Simulation summary

Formula	Symmetry	Case	Method	Remark	Result
Al2 Li4 N4 Sr1	No. 14	-	an estimate of Ce³⁺'s light (PBEsol ΔSCF and a learned potential's force constants)	-	Ce(III) luminescence Stokes shift (est.) 0.20 eV; est. emission FWHM per band (Ce³⁺ doublet, 300 K) 191 meV
In2 S3 Se3 Zr2	No. 6	-	DFT (r2SCAN)	-	enthalpy of formation -1.07 eV/atom
Mg1 O2 Zn1 (010) surface	No. 26	-	the study of adsorption in HSE06+D4 (starting from r²SCAN's structures)	at this coverage	H* adsorption energy ΔE$_{ads}$ (hybrid DFT, HSE06+D4) 0.395 eV
wolframite-type NiMoO$_{4}$	No. 13	-2% isotropic strain within the (001) plane	r²SCAN+rVV10	not the ground state	magnetic moment 0.33 μB per atom
C1 N1 Ti2	No. 166	-	isotropic Eliashberg theory in r²SCAN	-	r2SCAN superconducting transition temperature from isotropic Eliashberg theory including any spin-orbit correction 2.0 K
Cl5 Sn1 Tl1 Zn1	No. 15	-	r²SCAN+rVV10	-	electric field gradient V$_{zz}$ at Sn -9.15 ×10²¹ V/m²; EFG asymmetry (Sn) 0.15
Ni2 Pt1 Ta1	No. 119	-	DFT (r2SCAN)	-	ρλ along the worst axis 13.9 ×10⁻¹⁶ Ω m²
XA-type Fe$_{2}$CoSi	-	-0.75% isotropic strain within the (001) plane	HISS	doubtful: the cells may be in different spin or electronic states, so their differences needn't come from the stated change	softest optical mode frequency at q = 0 (negative if unstable) -126.4 cm⁻¹
Ba2 S4 Si1	No. 62	-	r²SCAN+rVV10 shifted to the HSE06 gap	-	n$_{a}$(589 nm) 2.31; index of refraction for b-polarized light (589 nm) 2.30; real part of the refractive index for E ∥ c at 589 nm 2.27
Co1 Fe1 Hf2 In2 Ir2	No. 115	-	DFT (r2SCAN)	-	V/N 16.4 A^3/atom
FeSi-type OsSi (100) surface	-	outermost layer Os, subsurface Si, from the bulk band edges	DFT (r2SCAN)	-	surface electron affinity 4.28 eV
BaAl2Te4	I4/m	-	r²SCAN+rVV10	-	shortest Al–Te bond length 2.63 Å; shortest Ba–Te bond length 3.55 Å